[r2SCAN] PaPt2Ru in P4/mmm, no. 123: plasma frequency = 4.55 eV, rms Fermi velocity = 4.00 ×10⁵ m/s, resistivity times mean free path = 10.9 ×10⁻¹⁶ Ω m², lowest plasma frequency = 4.41 eV, highest plasma frequency = 4.82 eV, resistivity times mean free path along best axis = 9.05 ×10⁻¹⁶ Ω m²
[r2SCAN] bismuth(III) oxide in P21/c, no. 14: elastic constant (C46) = 4.5 GPa
[r2SCAN] Ca3CoN3 in Cmcm, no. 63: electron effective mass = 2.20 electron masses
[r2SCAN+U+rVV10] Au2Br6V in C2/c, no. 15: states at Fermi level with spin-orbit coupling = 0.34 per eV per atom
[r2SCAN] BiHf2O8Y in P2, no. 3: density = 8.36 g/cm³, cohesive energy = 6.45 eV/atom
[PBEsol] NiZnGe in P4/nmm: lowest optical phonon at the zone centre (negative if imaginary) = 99.29 cm⁻¹, resistivity from phonons at 300 K (in the basal plane) = 14.21 μΩ cm, resistivity from phonons at 300 K (along c) = 12.73 μΩ cm, electron-phonon coupling constant λ = 0.417, electrons' mean free path at 300 K = 7.021 nm
[r2SCAN+rVV10] CdCl6Cu2Rb2 in C2/m, no. 12: distance to the next valence band = 0.00 eV
[HSEsol] BiSb5SeTe8 in Cm, sheet, 2 layers (remark: doubtful): surface electron affinity = 4.3 eV
[r2SCAN] LaGaAl in C2/m: electrons per atom (filled shells, Ga 4p) = 2.1, band centre from the Fermi level (filled shells, Ga 4p) = -2.32 eV, electrons per atom (filled shells, Al 3p) = 2.0, band centre from the Fermi level (filled shells, Al 3p) = -2.83 eV
[r2SCAN with the gap of HSE06, with independent particles] β-zirconium nitride bromide: film's extinction coefficient k at 193 nm = 1.20, film's refractive index n at 193 nm = 2.79
[r2SCAN + SOC] Ag3TaI2F6 in C2/m: valence spin splitting = 0.00 meV, valence spin splitting coefficient α = 0.00 eV Å, conduction spin splitting = 0.00 meV, conduction spin splitting coefficient α = 0.00 eV Å
[r2SCAN] EuHP4O12 in P-1: energy above hull = 0.0 meV/atom, cohesive energy = 5.29 eV/atom, density = 3.36 g/cm³
[r2SCAN] In2LiSr3 in P-3m1, no. 164: volume = 34 Å³ per atom
[r2SCAN+rVV10] Bi2Cu2InO4Te2 in I4/mmm, no. 139: permittivity at 633 nm (ε1) = 7.6, permittivity at 633 nm (ε2) = 2.2
[r2SCAN] BiGaO3 in Pmc21, no. 26: bulk modulus = 104 GPa
[r2SCAN] NaBaP3O9·3H2O in P-1, no. 2: volume = 12 Å³ per atom; vs experiment: volume 11.88 Å³/atom (diffraction)